Computed values

We ran DFT-HSE06 on LiAlO2 (I-42d) and found that its atomic volume is 10.1 Å^3/atom. Experiment gives LiAlO2 (P41212) a volume of 10.52 Å³/atom (diffraction).
We ran DFT-r2SCAN on monoclinic MoNdBO$_6$ (P2$_1$/c) and found that its atomic volume is 12.5 Å^3/atom. Measurements on it find a volume of 12.36 Å³/atom (292 K, diffraction).